Computed values

r2SCAN meta-GGA predicts that Y8Al in I4/mmm has a net magnetic moment μ of 0.0 μB per atom. In experiments on unstrained Ni3Fe (Pm-3m), the saturation moment per atom is 1.183 μB (magnetic induction). DFT-LDA predicts that L12 Ni3Fe in Pm-3m (-1% uniaxial strain along [110]) has a net magnetic moment μ of 1.1 μB per atom. r2SCAN meta-GGA predicts that Sc2MnAl3 in R-3m has a net magnetic moment μ of 0.0 μB per atom. r2SCAN+rVV10 gives mercury polonide (HgPo) in Pnnm a net magnetic moment μ of 0.0 μB per atom. r2SCAN meta-GGA gives LiNbO3-type zinc metatitanate in R3c a net magnetic moment μ of 0.0 μB per atom. r2SCAN meta-GGA predicts that KHf10O2N9 in P-3m1 has a net magnetic moment μ of 0.0 μB per atom. r2SCAN meta-GGA predicts that 3C-germanium carbide has a net magnetic moment μ of 0.0 μB per atom. r2SCAN+rVV10 gives Bi3CrSe6 in P21/m a net magnetic moment μ of 0.0 μB per atom. r2SCAN meta-GGA predicts that NaCuUS4 in P21/m has a net magnetic moment μ of 0.0 μB per atom. r2SCAN meta-GGA gives Na2Nb2Sb2O in I4/mmm (remark: the magnetic order is undecided) a net magnetic moment μ of 0.0 μB per atom. TM predicts that PuGa3 in Pm-3m has a net magnetic moment μ of 0.0 μB per atom. r2SCAN+U predicts that Ca14CuCdO16 in Pmmm has a net magnetic moment μ of 0.0 μB per atom. r2SCAN meta-GGA predicts that MnPt15Se16 in Fmm2 has a net magnetic moment μ of 0.0 μB per atom. rMS-RPBEl gives CoNiCu in P3m1 a net magnetic moment μ of 0.8 μB per atom. r2SCAN meta-GGA predicts that Ti2V4In3N3 in C2/c has a net magnetic moment μ of 0.0 μB per atom. DFT-LDA gives CrSnO2 in P63/mmc (spins parallel) a net magnetic moment μ of 0.8 μB per atom. r2SCAN meta-GGA predicts that LaZnTl in P63/mmc has a net magnetic moment μ of 0.0 μB per atom. r2SCAN+rVV10 gives YScHfSe5 in P3m1 a net magnetic moment μ of 0.0 μB per atom. PBEsol+SOC gives CaGd2InS in P4/mmm (remark: not the ground state) a net magnetic moment μ of 2.8 μB per atom. DFT-LDA predicts that Pt4Co4Al in I4/mmm has a net magnetic moment μ of 0.8 μB per atom. HSE06 hybrid DFT predicts that K2MnGe3O8 in R3m has a net magnetic moment μ of 0.0 μB per atom. r2SCAN meta-GGA predicts that NbMnRh2 in Pmmn has a net magnetic moment μ of 0.0 μB per atom. HSE06 hybrid DFT predicts that rubidium tin bromide (RbSnBr3) in Pnma has a net magnetic moment μ of 0.0 μB per atom. r2SCAN+U predicts that CuNiPtO4 in Imma has a net magnetic moment μ of 0.1 μB per atom. r2SCAN meta-GGA gives MnPtAuZn in I-4m2 a net magnetic moment μ of 0.0 μB per atom. r2SCAN meta-GGA predicts that η-Ta2N3 in Pnma has a net magnetic moment μ of 0.0 μB per atom. r2SCAN+U gives PaNpO4 in R-3m a net magnetic moment μ of 0.0 μB per atom. r2SCAN meta-GGA predicts that UZrC2 in R-3m has a net magnetic moment μ of 0.0 μB per atom. r2SCAN meta-GGA predicts that Ca2IrPdI in P-6m2 has a net magnetic moment μ of 0.0 μB per atom. r2SCAN meta-GGA gives Ca2Gd2O5 in C2/m a net magnetic moment μ of 0.0 μB per atom. r2SCAN+U+rVV10 predicts that Cu3NiBr8 in C2/m has a net magnetic moment μ of 0.0 μB per atom. r2SCAN meta-GGA gives Mn3Fe3Ge2Te2 in C2/m a net magnetic moment μ of 0.9 μB per atom.